First-principles data

With r2SCAN+rVV10, we obtain for PNTe in P1 a ρ of 4.84 g cm⁻³, a ΔE vs. competing phases of 99 meV atom⁻¹, a crystal binding energy relative to isolated atoms of 3.76 eV/atom and a total density of states (TDOS) at E<sub>F</sub> of 0.18 per eV per atom.
Calculations on a (10-10)-oriented surface of Ga<sub>3</sub>RuZr<sub>2</sub> in P6<sub>3</sub>/mmc (4.5 Å slab) with HSE06 (remark: doubtful: it includes the strain energy of another functional's geometry) yield a specific surface energy of 1.69 J m-2.
With r2SCAN, we obtain for copper disulfide in C2/m a mean atomic volume of 16.7 Å³/atom. In the lab, CuS2 (P21) shows a volume of 15.46 Å³/atom (293 K, diffraction).
Calculations on Mg on Al's site in CaAl2O4 in P21/c (site 4e at 0.3 0.1 0.89) with HSE06 yield a (+/0) CTL above the VBM of 1.19 eV, a donor ionization energy (+/0) of 5.07 eV, an acceptor ionization energy (0/-) of 1.48 eV and a (0/-) CTL below the CBM of 4.78 eV.
With r2SCAN, we obtain for lithium orthogermanate in Cmcm a density of states effective mass for electrons of 0.58 m_e, an effective conduction band density of states (300 K) of 1.1e+19 cm⁻³, an energy of the next conduction band above the lowest one of 1.62 eV, a hole eff. mass of 3.4 m_e, a valence-band density-of-states effective mass of 4.9 m_e and a VB effective density of states at 300 K of 2.8e+20 cm⁻³.
Calculations on La<sub>2</sub>H<sub>5</sub> in I4<sub>1</sub>/amd with r2SCAN yield an ω<sub>p</sub> of 2.30 eV, an RMS Fermi velocity of 3.90 ×10⁵ m/s, a ρλ of 39.5 ×10⁻¹⁶ Ω m², a lowest Drude plasma frequency of 1.85 eV, a maximum Drude plasma frequency of 3.00 eV and a resistivity–mean free path product along the best axis of 27.6 ×10⁻¹⁶ Ω m².
Calculations on Pd<sub>8</sub>HfMg<sub>2</sub> in C2/m with r2SCAN yield an average Mg Bader charge of 1.59 e, an average Hf Bader charge of 1.87 e and an average Pd Bader charge of -0.63 e.
With r2SCAN, we obtain for AlPd<sub>4</sub>Ti<sub>3</sub> in Pmma a maximum spin moment within an atomic sphere of 0.76 μ_B and an energy difference E<sub>non</sub>-AM − E<sub>AM</sub> between the most stable non-altermagnetic and altermagnetic orders of -28 meV per magnetic atom.
With r2SCAN shifted to the HSE06 gap, we obtain for Na3AgPu2S6 in C2/m a computed E<sub>onset</sub> − E<sub>g</sub> of 0.24 eV, an optical absorption edge at 10 μm⁻¹ (direct transitions only) of 1.45 eV, a direct-transition absorption coefficient α(589 nm) of 18 per μm and an ideal PCE at 0.5 μm absorber thickness (direct transitions only) of 26.1 %.
Calculations on C6H8N2O2 in P-1 with r2SCAN+rVV10 shifted to the HSE06 gap yield a n(589 nm) at 34° from the a axis of 1.51, a refractive index at 589 nm in a direction 49° from the b axis of 1.78 and a principal refractive index at 589 nm (axis inclined 37° to c) of 1.99.
With r2SCAN+U, we obtain for NiCr2GeO6 in R3 (at 300 K) a κ<sub>L</sub> of 25 W/(m K), a monoisotopic lattice thermal conductivity of 25 W/(m K), a κ<sub>lat</sub> (grain size 100 nm) of 12 W/(m K), a phonon thermal diffusivity of 8.1 mm²/s, an isochoric heat capacity per unit volume of 3.06 MJ/(m³ K) and a heat-capacity-weighted relative anharmonic linewidth (% of phonon frequency) of 0.86.
Calculations on Al<sub>2</sub>ZnCu in R-3m with r2SCAN yield a mean atomic volume of 14.3 Å³/atom.
With r2SCAN, we obtain for Au<sub>6</sub>Ag<sub>5</sub>Ge in Immm a Ge 4p orbital occupancy per atom of 3.0 and a band center ε_4p − E<sub>F</sub> of occupied Ge states of -3.94 eV.
Calculations on the Te vacancy in HgAg<sub>2</sub>GeTeSe<sub>3</sub> in Cm (optimal growth conditions for forming the defect) with r2SCAN+rVV10 with HSE06 band edges (remark: further charges may be stable) yield a defect formation enthalpy with the Fermi energy at midgap of 1.22 eV.
With r2SCAN+U, we obtain for LiMnF<sub>4</sub>·H<sub>2</sub>O in Pnma a mean atomic volume of 9.8 Å³/atom.
Calculations on Sc2Ru3Ga in R-3m with r2SCAN + SOC yield a m<sub>L</sub>(Sc) with spins along the c direction of -0.004 μ_B and a m<sub>L</sub>(Ga) with spins along the c direction of 0.002 μ_B.
With r2SCAN+rVV10 shifted to the HSE06 gap, we obtain for Cs3SbO3 in P213 an optical absorption edge at 10 μm⁻¹ (direct transitions only) of 4.31 eV, a direct-transition absorption coefficient α(589 nm) of 0.00 per μm and an ideal PCE at 0.5 μm absorber thickness (direct transitions only) of 0.0 %.
Calculations on Y2ZnSi2 in C2/m with HSE06 yield a computed bandgap energy of 0.00 eV.
With HSE06 + SOC, we obtain for electrons in the conduction band of Sr<sub>3</sub>LiSbO<sub>6</sub> in R-3c a S at carrier concentration 1e+18 cm⁻³ and T = 600 K of -469 μV/K, a S at carrier concentration 1e+19 cm⁻³ and T = 600 K of -274 μV/K and a S at carrier concentration 1e+20 cm⁻³ and T = 600 K of -107 μV/K.
Calculations on Zn<sub>2</sub>PdNiAs<sub>2</sub> in P-4m2 (under uniaxial strain of +0.75% in the [100] direction) with HSE06 yield a N(E) within ~0.2 eV of E<sub>F</sub> of 0.212 states/eV per atom, a strain energy of 0.220 meV atom⁻¹ and a uniaxial normal stress (compression negative) of 0.651 GPa.
With r2SCAN, we obtain for GaCo<sub>4</sub>Sr<sub>2</sub>Si<sub>3</sub> in P4mm a mean ε2 over 800–2500 nm (interband only, no Drude term) of 23.
With r2SCAN+rVV10, we obtain for a neutral P interstitial in Ga4Al2PAs5 in P1 (24-atom cell, from the pure elements) (remark: doubtful: it includes the strain energy of another functional's geometry) an energy of formation of 3.19 eV.
Calculations on Bi at the Si position (next to 6 Pt and 3 Zr) in Pt<sub>4</sub>Zr<sub>3</sub>Si<sub>4</sub> in C2/m (sublattice concentration 1/12) with HSE06 yield a N(E) within ~0.4 eV of E<sub>F</sub> of 0.274 states/eV per atom.
Calculations on Ca5Rh2Sb in I4/mcm with r2SCAN yield a Ca 3d projected DOS at the Fermi level (states/eV per Ca atom) of 0.27, a Rh 4d projected DOS at the Fermi level (states/eV per Rh atom) of 0.24, a Sb 5s projected DOS at the Fermi level (states/eV per Sb atom) of 0.032 and a Sb 5p projected DOS at the Fermi level (states/eV per Sb atom) of 0.25.
Calculations on p-type transport in Zn<sub>4</sub>TeSe<sub>3</sub> in P-43m with HSE06 + SOC yield a (PF/τ)_max (300 K) of 6.3 ×10¹⁰ W/(m K² s), a (PF/τ)_max (600 K) of 19 ×10¹⁰ W/(m K² s) and a (PF/τ)_max (900 K) of 41 ×10¹⁰ W/(m K² s).
Calculations on Ga<sub>2</sub>InCu in Cmcm with r2SCAN yield an interband ε<sub>2</sub> at 3 eV of 8.6 and an interband ε<sub>2</sub> at 5 eV of 3.5.
Calculations on a (114)-oriented surface of chalcopyrite BeGeAs<sub>2</sub> with r2SCAN+rVV10 (remark: may be polar) yield a specific surface energy of 1.18 J m-2.
Calculations on Ni<sub>2</sub>TiB<sub>4</sub> in Immm with r2SCAN yield a size of the Ni NMR quadrupolar coupling C<sub>Q</sub> of 12.5 MHz and a maximum nickel nuclear quadrupole resonance (NQR) frequency of 6.51 MHz.
Calculations on NiPdPt2 in P4/mmm with r2SCAN yield a real part ε<sub>1</sub> of the complex permittivity for 633 nm light of -19 and an imaginary permittivity ε″ at 633 nm of 21.
Calculations on p-type transport in Cd<sub>7</sub>MgTe<sub>8</sub> in F-43m with HSE06 + SOC yield a (PF/τ)_max (300 K) of 6.0 ×10¹⁰ W/(m K² s), a (PF/τ)_max (600 K) of 17 ×10¹⁰ W/(m K² s) and a (PF/τ)_max (900 K) of 29 ×10¹⁰ W/(m K² s).
Calculations on Mg<sub>2</sub>SrBa<sub>2</sub> in Cmmm with r2SCAN yield a Sr–Mg nearest-neighbor distance of 3.62 Å and a Ba–Mg nearest-neighbor distance of 3.76 Å.
Calculations on a (103)-oriented surface of Ag<sub>2</sub>Sc in I4/mmm with r2SCAN+rVV10 yield an electron work function of 4.06 eV.